Simulation summary

At the HSE06 + spin-orbit coupling level, electrons in Sr4Sn4O11 in Pm shows a Seebeck coefficient at 900 K and a carrier concentration of 1e+18 cm⁻³ of -314 μV/K, a Seebeck coefficient at 900 K and a carrier concentration of 1e+19 cm⁻³ of -306 μV/K and a Seebeck coefficient at 900 K and a carrier concentration of 1e+20 cm⁻³ of -136 μV/K.
At the DFT-r2SCAN level, Ba₂Pd₃ZnGe₄ in P-4m2 shows a real relative permittivity (n² − k²) at 633 nm of -6.3 and an imaginary part of the dielectric constant at a wavelength of 633 nm of 12.
At the DFT-r2SCAN level, Rb₂NaHgF₆ in I4/mmm shows a μ_Hg of 0.34 μ_B.
According to r2SCAN+D3(BJ), MgZnS₂(001) in Pnma (13.7 Å slab) has an E_surf of 0.75 J m-2.
At the DFT-r2SCAN level, lanthanum yttrium sulfide (LaYS₃) in P2₁/m (remark: without LO-TO splitting) shows a highest Γ-point phonon frequency of 346 1/cm.
According to HISS, a neutral missing As atom (VAs) (next to 4 Al) in InAl₃As₃Sb in Pm (32 atoms per supercell) has a theoretical widest gap in the density of states around E_F of 0.413 eV, a theoretical energy gap between occupied and unoccupied states of 0.344 eV, a net spin magnetisation per cell of 1 μ_B and a highest spin moment of any atom of 0.141 μ_B.
At the DFT-r2SCAN level, Zr₂TiRh₃ in Immm shows a shortest Ti–Rh bond length of 2.59 Å and a shortest Zr–Rh bond length of 2.74 Å.
At the r2SCAN and HSE06 level, Gd2Mo3O12 in C2/c shows a centre of the most intense infrared absorption band of 678 1/cm, an integrated molar absorption coefficient of the strongest IR band of 3336 km/mol, an infrared intensity sum of 15685 km/mol and a highest infrared-active longitudinal optical mode frequency of 963 1/cm.
According to r2SCAN+rVV10, a bilayer with MgPSe₃ on top of SiH has an E_b of 8.14 meV/Å^2, an interlayer distance of 2.821 Å and an interfacial dipole step ΔV of -0.012 eV.
At the r2SCAN+rVV10 level, C₅H₆N₄OS in C2/c shows an electric field gradient (EFG) V_zz at oxygen nuclei of -12.7 ×10²¹ V/m², an O-site field-gradient asymmetry parameter of 0.85, an O NQCC (absolute value) of 7.89 MHz, a highest ν_NQR(O) of 2.14 MHz, an electric field gradient (EFG) V_zz at sulfur nuclei of 19.6 ×10²¹ V/m² and a S-site field-gradient asymmetry parameter of 0.84.
At the DFT-PBEsol level, Ba2MgCdZn2Se6 in C2/m (+1.6% biaxial strain in the (010) plane, other dimensions held) shows a min. optical phonon freq. at Γ (imag. as negative) of 35.75 1/cm, a one-third of the trace of the high-frequency dielectric tensor of 6.941 and a n_avg (long-wavelength limit, mean over directions) of 2.635.
According to DFT-r2SCAN, In2Te in P-3m1 has a formation energy of -0.28 eV/atom. Experiment gives In2Te (phase not stated) a formation enthalpy of -19 kcal/mol (298 K).
At the DFT-r2SCAN level, Sc₂VFe₅B₂ in P4/mbm shows a theoretical E_gap of 0.00 eV.
According to DFT-r2SCAN, AgHg₂AlTe₄ in I-42m has an elastic constant C33 of 54.00 GPa, an elastic constant C44 of 21.97 GPa, a VRH Poisson's ratio of 0.340, an aggregate compressional wave velocity V_P of 3.121 km s⁻¹, a polycrystalline transverse sound velocity of 1.538 km s⁻¹ and a Debye temperature from elastic constants of 160.2 K.
According to AFQMC on cohesion (with the RPA's size correction), Cu₂ZnSiSeS₃ in Cm has an AFQMC atomization energy per atom of 3.80 eV/atom and a ratio of the correlation contribution to the total cohesive energy of 45 %.
According to DFT-r2SCAN, Fe₃GaAl₂ in C2/m has a calculated density of 6.31 g/cm³ and an energy relative to the most stable decomposition products of -4 meV per atom.
According to r2SCAN + spin-orbit coupling, hole transport in CrVO4-type thallic phosphate has a maximum PF/τ at 300 K of 12 ×10¹⁰ W/(m K² s), a maximum PF/τ at 600 K of 31 ×10¹⁰ W/(m K² s) and a maximum PF/τ at 900 K of 43 ×10¹⁰ W/(m K² s).
At the r2SCAN+rVV10 with HSE06 band edges level, orthorhombic copper monotelluride (001) deposited on silica(101) [P4₁2₁2] (remark: this method failed a lab check: a barrier's change between two metals on one substrate) shows an n-type SBH of 3.17 eV and a p-type SBH of 4.38 eV.
According to DFT-r2SCAN, CsMgPdF₅ in Imma has a m_e* along c of 1.8 m_0 and a conduction-band effective mass along b of 3.1 m_0.
According to DFT-r2SCAN, SiP in P63/mmc has a mean atomic volume of 21.5 Å³ per atom. In experiments on SiP (Cmc21), the volume is 20.64 Å³/atom (293 K, diffraction).
According to DFT-r2SCAN, TaPd₁₂In₃ in P4/mmm has an incompressibility of 171 GPa.
At the r2SCAN+rVV10 level, Ni(111) on La2SiO5(100) (X1 oxyorthosilicate structure) (remark: this method failed a lab check: a work of adhesion's change between two substrates) shows a work of separation of 1.19 J m-2, a W_ad (capped at 2γ_metal) of 1.19 J m-2 and a contact angle of 121 °.
At the r2SCAN+rVV10 level, Cmm2 V2MoO8(010) on Pm-3m CsPbCl3(110) shows a work of separation of 0.30 J m-2 and a minimum distance across the interface d_min of 2.46 Å.
According to PET-OMAD-S (machine-learned potential), MgHf3N in Pm-3m has an aggregate compressional wave velocity V_P of 4.460 km s⁻¹, a polycrystalline transverse sound velocity of 2.417 km s⁻¹ and a Debye temperature from elastic constants of 310.4 K.
At the DFT-HSE06 level, Cd₂Sn₂As₃P(001) in C2 (terminated by a half layer of As, with Cd beneath, from the bulk band edges) shows a conduction band minimum below the vacuum level of 4.36 eV.
At the DFT-r2SCAN level, Ti₉N in C2/m shows an incompressibility of 130 GPa.
At the DFT-r2SCAN level, Ti₃O₃N₂ in Cmcm shows a F_vib including zero-point energy at 50 K of 76 meV per atom, a F_vib including zero-point energy at 100 K of 75 meV per atom, a F_vib including zero-point energy at 200 K of 69 meV per atom, a F_vib including zero-point energy at 298 K of 56 meV per atom, a F_vib including zero-point energy at 600 K of -17 meV per atom and a F_vib including zero-point energy at 1000 K of -169 meV per atom.
According to DFT-HSE06, C₈H₈Cl₄N₄Zn in Cmcm has a theoretical smallest valence-to-conduction band separation at the same k-point of 4.07 eV and a theoretical energy gap including spin-orbit interaction of 4.00 eV.
At the DFT-PBEsol level, MgHf₄N₅ in I4/m shows a formation energy of -1.78 eV/atom.
At the r2SCAN+U, without spin-orbit coupling, over all directions level, Bi₂CoMnO₆ in R3 shows a m_e* of 0.70 m_0.
At the DFT-r2SCAN level, indium oxide hydroxide (InO(OH)) in P2₁3 shows an energy spacing of the two uppermost valence bands of 0.00 eV.
According to DFT-r2SCAN, ScAgTe2 in P-421m has a min. optical phonon freq. at Γ (imag. as negative) of 41.58 1/cm.